First-principles data

formula; space group; system; method; remark; top optical phonon [cm⁻¹]; expt.
SnAlAu₂Sr; Imm2; -; PET-OMat-S (machine-learned potential); without LO-TO splitting; 323; -
ordered Hf₀.₇₅Ti₀.₂₅Fe; P4/mmm; -; PBEsol; without LO-TO splitting; 326; -
MoSrO₄; Cmcm; -; PBEsol; without LO-TO splitting; 909; MoSrO4 (I41/a): highest zone-centre phonon 888 cm⁻¹ (spontaneous Raman)
VSb₂; I4/mcm; -3% biaxial strain in the (110) plane, other dimensions held; HISS; without LO-TO splitting; 310; -
Re₂La₃O₉; P1̄; -; r2SCAN; without LO-TO splitting; 767; -
RhNbGe; F4̄3m; -; r2SCAN; without LO-TO splitting; 244; -
ordered Y₃Al₀.₅Ga₀.₅N; Fm3̄m; +4.5% shear strain between [110] and [001]; PBEsol; without LO-TO splitting; 444; -
C₄H₁₂I₄N₂; P1̄; at 8 GPa; r2SCAN; without LO-TO splitting; 3241; -